Computed values

Formula; Symmetry; System; Functional; Remark; Result
lanthanum molybdenum oxide (LaMoO4); C2/c; -; r²SCAN+U; -; ΘCW -7.9 K
Y2Zr5Ir3; Cmc21; -; r2SCAN; -; "density of states at the Fermi level with spin-orbit coupling 0.91 per eV per atom; cohesive energy with SOC 6.22 eV/atom"
C16H14O2S; P-1; -; r²SCAN+rVV10; -; "electric field gradient (EFG) Vzz at sulfur nuclei -19.7 ×10²¹ V/m²; quadrupole asymmetry parameter for sulfur 0.22; abs(CQ) for S 33.0 MHz; highest nuclear quadrupole resonance frequency of sulfur 16.6 MHz"
scandium gallium oxide (ScGaO3); C2/c; conduction electrons; r²SCAN+SOC; -; "Seebeck coefficient α for a doping density of 1e+18/cm³ at 600 K -513 uV/K; Seebeck coefficient α for a doping density of 1e+19/cm³ at 600 K -318 uV/K; Seebeck coefficient α for a doping density of 1e+20/cm³ at 600 K -147 uV/K; Seebeck coefficient α for a doping density of 1e+21/cm³ at 600 K -81 uV/K"
intermetallic Ba6Rh2Au; C2/m; -; r2SCAN; -; "Ba 5p orbital occupancy per atom 6.0; mean energy of the filled barium 5p states measured from the Fermi level -14.07 eV; Rh 4d orbital occupancy per atom 9.1; mean energy of the filled rhodium 4d states measured from the Fermi level -1.86 eV; Au 5d orbital occupancy per atom 9.9; mean energy of the filled gold 5d states measured from the Fermi level -4.38 eV"
intermetallic Ag5Au6Bi; Immm; -; r2SCAN; -; D(EF) 0.28 per eV per atom
intermetallic GdPaRu2; P4/mmm; -; r2SCAN; -; "plasma frequency 4.04 eV; r.m.s. Fermi speed 4.03 ×10⁵ m/s; resistivity–mean free path product (ρλ) 13.8 ×10⁻¹⁶ Ω m²; ħω_p,min 3.60 eV; Drude plasma energy (maximum over directions) 4.24 eV; best-axis ρλ 12.2 ×10⁻¹⁶ Ω m²"
yttrium palladium gold germanide (Y2PdAu3Ge4); P-4m2; -; r2SCAN; -; density of states at the Fermi level with spin-orbit coupling 0.34 per eV per atom
intermetallic Cu2RhGa; P4/mmm; -; r2SCAN; metallic, and in good metals electrons carry most of the heat; "κe (Wiedemann–Franz, 300 K) 67 W/(m·K); Pugh ratio (K/G) 2.38; longitudinal wave speed cL 5.38 km s⁻¹; shear wave velocity 2.79 km s⁻¹; mean sound velocity vm 3.13 km s⁻¹; Debye temp. 399 K; lower limit of lattice thermal conductivity 1.1 W/(m·K)"
calcium yttrium oxide (CaY2O4); Cmcm; strontium-for-yttrium substitution (SrY), substituted fraction x = 1/8; r2SCAN; -; "M_tot per cell 1 μ_B; largest on-site spin moment 0.489 μ_B"
intermetallic CsIr2Al9; P6/mmm; pH: 7; a Pourbaix diagram (r²SCAN, with tabulated energies of ions and oxides); -; "aqueous decomposition free energy ΔG_pbx at 0 V and pH 7 3.19 eV/atom; mole fraction of constituent elements other than O and H leached or evolved as gas at 0 V, pH 7 8 %"
titanium cobalt rhodium antimonide (Ti2CoRhSb2); Pm; -; r²SCAN shifted to the HSE06 gap; -; "n∞ 4.15; high-frequency dielectric constant 17.2; refractive index n (λ = 589 nm) 6.35; birefringence in the long-wavelength limit 0.035; birefringence at a wavelength of 589 nm 0.066; E_onset (direct absorption, α = 1/μm) 1.78 eV"